{"formula": "marcasite-type ruthenium diantimonide", "xc": "r²SCAN", "energy of formation [eV/atom]": -0.3, "lab value": "formation enthalpy = -50.39 kJ/mol (powder, high-temperature direct synthesis calorimetry)"}
{"formula": "AlSb (110)/cubic CdSe (110) stack", "xc": "r2SCAN+rVV10", "work of separation [J/m²]": 1.29, "shortest distance across [Å]": 2.44, "interface dipole [eV]": 0.00}
{"formula": "RbZnPuF₆", "sg": "Imma", "xc": "r2SCAN+U", "energy above hull [meV/atom]": 85, "density [g/cm³]": 5.76}
{"formula": "Ta₅Ti₃", "sg": "Im-3m", "case": "cell parameters taken from Ta₅W₃", "xc": "r²SCAN", "lowest optical phonon at the zone centre (negative if imaginary) [cm⁻¹]": -36.41}